{"compound": "SnS with Li impurities at 10^18.75 cm⁻³, grown at 400 °C under conditions corresponding to 0.8 on a scale from anion-poor (0) to anion-rich (1)", "method": "HSE (33% exact exchange) defect energies in mass action", "common logarithm of the number of holes per cubic centimeter": 18.81, "decimal logarithm of the compensation charge density in cm⁻³": 13.08, "dopant supersaturation [eV]": -0.222}
{"compound": "MoSeTe", "space_group": "P63mc", "system": "ultrathin sheet, 3 layers thick", "method": "PET-OMat-S+D3(BJ) (machine-learned potential)", "cleaving energy [J m⁻²]": 0.62}
{"compound": "Cs5GeP3", "space_group": "P-62m", "method": "r²SCAN+rVV10", "volume [Å3/atom]": 42.2, "experiment": "Cs5GeP3 (Pnma): volume = 37.21 Å³/atom (diffraction)"}
{"compound": "Rb2PbCl6", "space_group": "Fm-3m", "method": "r²SCAN+rVV10", "density [g/cc]": 3.77, "E_compound − E_competing phases [meV atom⁻¹]": -48, "cohesive energy of the solid [eV atom⁻¹]": 3.04}
{"compound": "SrI2", "space_group": "Pbcn", "system": "temperature: 300", "method": "Boltzmann equation in r²SCAN+rVV10", "BTE-calculated mean phonon thermal conductivity κph at 300 K using the r²SCAN functional [W m⁻¹ K⁻¹]": 0.40}
{"compound": "YCuSe2", "space_group": "P3m1", "method": "HSE06 hybrid DFT", "formation enthalpy [eV atom⁻¹]": -1.45}
{"compound": "BaSr3Mn4O12", "space_group": "P-6m2", "method": "r²SCAN+U", "density [g/cc]": 5.64, "E_compound − E_competing phases [meV atom⁻¹]": 15}
{"compound": "NaAsS2", "space_group": "C2/c", "method": "r²SCAN+rVV10", "lowest optical phonon frequency at Γ [cm-1]": 47, "highest optical phonon frequency for q → 0 including the nonanalytic term [cm-1]": 382}